Simulation summary

We ran HSE06 on LiBeBO3 in Cc and found that its computed minimum direct band gap is 8.53 eV. When RuPSe in P21/c is calculated with HSE06, the computed minimum direct band gap is 1.49 eV. When KBiHfS4 in Pmma, orthorhombic is calculated with r2SCAN, the computed minimum direct band gap is 1.77 eV. When AlSbO4 in P2/c, monoclinic is calculated with r2SCAN, the computed minimum direct band gap is 3.09 eV. We ran r2SCAN+U on Li4V3O8 in R-3m, rhombohedral and found that its computed minimum direct band gap is 1.05 eV. When Na2InAlTe4 in I-4, tetragonal is calculated with HSE06, the computed minimum direct band gap is 2.54 eV. When Ba3Er2O6 in Cmcm is calculated with HSE06 (remark: 4f levels left out), the computed minimum direct band gap is 3.96 eV. We ran HSE06 on NdNbO4 in P21/c, monoclinic (remark: 4f levels left out) and found that its computed minimum direct band gap is 4.91 eV. When RbSO2F in P21/m, monoclinic is calculated with HSE06, the computed minimum direct band gap is 5.80 eV. We ran HSE06 on SrCa2SnS4 in R-3m, rhombohedral and found that its computed minimum direct band gap is 2.38 eV. We ran HSE06 on BeSnF4 in C2, monoclinic and found that its computed minimum direct band gap is 5.70 eV. When ZnIn2S4 in P3m1, trigonal is calculated with HSE06, the computed minimum direct band gap is 1.07 eV. As measured, ZnIn2S4 (hexagonal, P63mc) has a band gap of 2.4 eV (powder, UV-vis diffuse reflectance). When Cs2MgSn in P3121, trigonal is calculated with HSE06, the computed minimum direct band gap is 0.79 eV. We ran PBEsol on KCrVO6 in P-1, triclinic and found that its computed minimum direct band gap is 1.97 eV. When BeMnSiO4 in Pc, monoclinic is calculated with r2SCAN+U, the computed minimum direct band gap is 4.25 eV. We ran HSE06 on zircon-type ScAsO4 in I41/amd and found that its computed minimum direct band gap is 6.03 eV. We ran HSE06 on NaAcS2 in R-3m, rhombohedral and found that its computed minimum direct band gap is 3.96 eV. When Rb2TeO3 in C2/m, monoclinic is calculated with HSE06, the computed minimum direct band gap is 4.97 eV, the computed band gap with SOC is 4.83 eV, the crystallographic density D_x is 3.98 g cm⁻³ and the energy above the convex hull of competing phases is 10 meV atom⁻¹. We ran HSE06 on TlAsTe2 in P2/c, monoclinic and found that its computed minimum direct band gap is 1.02 eV. We ran HSE06 on Tl2HgS2 in Pbam, orthorhombic and found that its computed minimum direct band gap is 1.42 eV. We ran r2SCAN on Cs2CaPbH6 in P4/mmm, tetragonal and found that its computed minimum direct band gap is 0.41 eV. When GaSe in C2/m is calculated with HSE06, the computed minimum direct band gap is 2.28 eV. Experimentally, GaSe (phase not stated) has a smallest direct gap of 2.13 eV (single crystal, 10 K, direct, at zone centre, n=1 exciton energy plus binding energy, excitonic reflection spectrum). We ran HSE06 on K2Ti2O5 in C2/m and found that its computed minimum direct band gap is 5.05 eV. When GeSi2O6 in P32, trigonal is calculated with HSE06, the computed minimum direct band gap is 6.51 eV.